DFT results

the Fe-Pt-Ag-Ni compound Fe$_{2}$PtAgNi$_{4}$ [P4/mmm] was studied in LDA (remark: without LO-TO splitting), where its ω$_{max}$(Γ) equals 269 cm-1.
Within PET-OMAD-S (machine-learned potential), the cesium tin hydride CsSnH [Ama2] (remark: without LO-TO splitting) is found to have an ω$_{max}$(Γ) of 1489 cm-1.
hcp Ag [P6$_{3}$/mmc] (+6.75% shear deformation between [0001] and [11$\bar{2}$0]) was studied in PET-OMat-S (machine-learned potential) (remark: without LO-TO splitting), where its ω$_{max}$(Γ) equals 162 cm-1.
Within PBEsol, the Hf-Mo-Pt compound Hf$_{2}$MoPt [Fm$\bar{3}$m] (remark: without LO-TO splitting) is found to have an ω$_{max}$(Γ) of 197 cm-1.
Within MACE-MPA-0+D3(BJ) (machine-learned potential), the beryllium silver gallium selenide Be$_{2}$AgGaSe$_{4}$ [I$\bar{4}$2m] (remark: without LO-TO splitting) is found to have an ω$_{max}$(Γ) of 484 cm-1.
ordered TiAs$_{0.125}$P$_{0.375}$Sb$_{0.5}$ [I4/mmm] was studied in PBEsol (remark: without LO-TO splitting), where its ω$_{max}$(Γ) equals 450 cm-1.
Within PET-MAD-S 1.6 (machine-learned potential), GaAl$_{2}$B$_{2}$Sb$_{5}$ [R3m] (remark: without LO-TO splitting) is found to have an ω$_{max}$(Γ) of 585 cm-1.
Within r²SCAN, half-Heusler MgNiSb [F-43m] (remark: without LO-TO splitting) is found to have an ω$_{max}$(Γ) of 255 cm-1.
12R-Cs$_{2}$NaFeF$_{6}$ was studied in r²SCAN+U (remark: without LO-TO splitting), where its ω$_{max}$(Γ) equals 513 cm-1.
Within r²SCAN, SnB$_{2}$TiO$_{6}$ [R$\bar{3}$] ((11$\bar{2}$0) plane strained biaxially by -0.8%) (remark: without LO-TO splitting) is found to have an ω$_{max}$(Γ) of 1232 cm-1.
Within PBEsol, the Nb-Co-Cu compound NbCoCu$_{4}$ [F$\bar{4}$3m] (remark: without LO-TO splitting) is found to have an ω$_{max}$(Γ) of 418 cm-1.
CClN [I4mm] (under 4 GPa) was studied in HSE06+D3 (remark: without LO-TO splitting), where its ω$_{max}$(Γ) equals 2353 cm-1. Experimentally, CClN (Pmmn) at ambient pressure has a highest zone-centre phonon of 2210 cm⁻¹ (polycrystal, 78 K, Raman).
SnZnS2 [R3m] was studied in rev-vdW-DF2 (remark: without LO-TO splitting), where its ω$_{max}$(Γ) equals 340 cm-1.
Within PBEsol, the nickel boride Ni$_{2}$B [I4/mcm] ((001) plane strained biaxially by -2%) (remark: without LO-TO splitting) is found to have an ω$_{max}$(Γ) of 533 cm-1.
Within PBEsol, ordered Sn$_{0.5}$Si$_{0.5}$C$_{3}$ [P3m1] (remark: without LO-TO splitting) is found to have an ω$_{max}$(Γ) of 1173 cm-1.
ordered Mo$_{0.5}$W$_{0.5}$Si$_{2}$ [Cmmm] was studied in PBEsol (remark: without LO-TO splitting), where its ω$_{max}$(Γ) equals 442 cm-1.